DFT results

Within PBE0@PBE, cubic KTaO3 in Pm-3m is found to have a calculated E_g^dir of 5.200 eV. Experiment gives KTaO3 (Pm-3m) a smallest direct gap of 4.35 eV (single crystal, spectroscopic ellipsometry).

vacancy-ordered double perovskite Cs2MoCl6 was studied in r2SCAN+U, where its maximum local magnetic moment equals 1.46 Bohr magnetons, its magnetization equals 0.08 T and its energy of the lowest non-ferromagnetic order relative to the ferromagnetic state equals 0.0 meV per magnetic atom.

Within DFT (PBE), cubic ordered CsI0.25Br0.75 in Im-3m is found to have a reciprocal of the direction-averaged inverse hole effective mass of 0.979 m_e, an isotropic shear modulus μ (Hill approximation) of 8.61 GPa, a Hill-averaged Young's modulus of 22.06 GPa, a highest Γ-point phonon frequency of the simulation cell of 87.62 cm⁻¹, an E_mix (ref. CsBr and CsI, both Pm-3m) of 14.00 meV/atom and a Poisson's ratio from the Hill-averaged bulk and shear moduli of 0.281.

Within PBEsol+DMFT at 600 K, orthorhombic YCrO3 in Pnma (double counting: following, kelvin: 600) is found to have a spectral weight on magnetic ions normalised to the total at the poorer edge of the DMFT energy gap, assigned 0 if there is no gap or a broad band sets it of 77 %.

Within DFT (r2SCAN), tetragonal Ca2MgIn3 in P4/mmm is found to have an energy width of the hyperbolic regime of 0.00 eV, a metric chroma (C*) of 12, a color coordinate L* of 83, a CIELAB a* of 9, a b* value of 8 and a minimum ħω_p over polarizations of 4.89 eV.

Within DFT (r2SCAN), rhombohedral Li3YF6 in R3 is found to have a crystal density of 3.45 g/cc, an energy above the convex hull of competing phases of 92 meV/atom and an E_coh of 5.02 eV per atom.

Within r2SCAN with the coupling to phonons, tetragonal BaPdSn3 in I4mm is found to have a linear specific heat coefficient at the r2SCAN level of 5.40 mJ/(mol K²).

monoclinic NbSiC2 in Pm was studied in DFT (r2SCAN), where its formation energy equals 0.00 eV per atom.

tetragonal LiGaO2 in I41/amd (with the lattice vectors of LiInO2) was studied in HSE06@PBE, where its calculated VBM–CBM gap equals 3.42 eV. Measurements on LiGaO2 (Pna21) find an optical gap of 5.6 eV (at an unstated temperature, on a sample made by ion exchange).

Within DFT (r2SCAN), SrZn2 in I41/amd is found to have a crystal density of 4.77 g/cc and an E_coh of 1.82 eV per atom.

trigonal Gd2CBr2 in P-3m1 was studied in r2SCAN+rVV10, where its V/N equals 24.4 Å³/atom.

Within VASP (PBEsol with hybrid band edges), Al-doped 4H-SiC (10^17 cm⁻³) grown at 2200 °C with an anion share of 0.8 is found to have a log₁₀(p/cm⁻³) of 15.06, a log10 of the compensating charge density in cm⁻³ of 15.24, a log10 concentration at the solubility limit (at./cm³) of 20.33 and a dopant chemical potential relative to saturation of -2.23 eV.

orthorhombic V5Co2B12 in Immm was studied in DFT (PBE), where its net magnetization equals 0.00 μB per atom.

Within DFT (PBEsol), Nb4CN3 in P4/mmm is found to have a lowest zone-center optical phonon frequency (negative if imaginary) of -61.33 cm⁻¹.

Within DFT (r2SCAN), triclinic KPt5(CN)11 in P1 is found to have a formation energy of 0.12 eV per atom.

3R-MoTe2 in R3m was studied in vdW-DF3-opt2, where its crystal density equals 7.68 g/cc and its energy above the convex hull of competing phases equals -74 meV/atom. Measurements on MoTe2 (P63/mmc) find a density of 7.7 g/cm³.

Within r2SCAN+U, monoclinic Fe3F8 in C2/m is found to have a maximum local magnetic moment of 4.03 Bohr magnetons, a magnetization of 0.49 T and an energy of the lowest non-ferromagnetic order relative to the ferromagnetic state of -36 meV per magnetic atom.

AlB2-type LuB2 was studied in PET-OMAD-S (machine-learned potential), where its isotropic shear modulus μ (Hill approximation) equals 135.2 GPa, its Hill-averaged Young's modulus equals 323.6 GPa, its C11 equals 406.8 GPa, its C12 equals 51.65 GPa, its C13 equals 122.9 GPa and its C33 equals 224.5 GPa.

Within MACE-MPA-0 (machine-learned potential), monoclinic SnSi4C2Ge3 in Cm ((001)-plane biaxial strain: -2%) is found to have an energy relative to the unstrained structure of 5.521 meV/atom and a ⟨σ_∥⟩ (tension positive) of -2.526 GPa.

Within PET-MAD-S 1.6 (machine-learned potential), alpha-Pt2Si ((001)-plane biaxial strain: +3%) (remark: doubtful) is found to have an energy relative to the unstrained structure of 18.56 meV/atom and a ⟨σ_∥⟩ (tension positive) of 7.280 GPa.

Within r2SCAN+rVV10, cubic ordered Mg0.25Cd0.75Se in P-43m is found to have a crystal density of 5.06 g/cc, an energy above the convex hull of competing phases of 8 meV/atom and an E_coh of 2.98 eV per atom.

10^18.5 cm⁻³ P-doped ZnTe from growth at 1000 °C and anion share 0.1 was studied in our DFT code (r2SCAN), where its log₁₀(p/cm⁻³) equals 18.40, its log10 of the compensating charge density in cm⁻³ equals 13.57, its log10 concentration at the solubility limit (at./cm³) equals 20.43 and its dopant chemical potential relative to saturation equals -1.04 eV.

KY2CuSe4 in Cmcm was studied in DFT (PBE), where its formation energy equals -1.53 eV per atom.

Within DFT (PBEsol), tetragonal ordered Hf0.25Zr0.75Os in I4/mmm is found to have a room-temperature resistivity of 3.9 μΩ-cm.

SmSI-type HfNCl was studied in r2SCAN+D4, where its m*_DOS,e equals 3.12 m_e, its minimum energy separation to the next conduction band for states near the CBM equals 1.25 eV, its smallest principal value of the conduction-band effective mass tensor equals 0.60 m_e, its interband spacing to the next-higher band at the electron band edge equals 1.27 eV, its hole density-of-states effective mass equals 1.30 m_e and its minimum splitting between the top two valence bands near the VBM equals 1.40 eV.

Within DFT-LDA, tetragonal CuAgAl2S4 in I-4 is found to have a longitudinal wave velocity of the polycrystalline aggregate of 5.778 km/s, a polycrystalline transverse sound velocity of 2.766 km/s and a Debye temperature from elastic constants of 348.1 K.

Within HSE06@PBE, rhombohedral RbO3F in R3m is found to have a calculated E_g^dir of 5.004 eV.

rock-salt CaTe in Fm-3m was studied in SCAN, where its calculated VBM–CBM gap equals 1.95 eV. In experiments on it, the optical gap is 4.1 eV.

Within r2SCAN+U, orthorhombic Sr4FeO5 in Cmcm is found to have a maximum local magnetic moment of 3.30 Bohr magnetons, a magnetization of 0.00 T and an energy of the lowest non-ferromagnetic order relative to the ferromagnetic state of -74 meV per magnetic atom.

Within WC, tetragonal B4PAsSb2 in I-42m is found to have a calculated VBM–CBM gap of 0.71 eV.

wurtzite BP was studied in HSE06@PBE, where its calculated VBM–CBM gap equals 1.67 eV. In experiments on BP (phase not stated), the band gap is 2.1 eV (indirect, approximate).

Within DFT (r2SCAN), hcp Sc is found to have a Debye temperature from elastic constants of 346.9 K. When it is measured, the Debye temperature is 346.7 K (hcp (α), value at 0 K).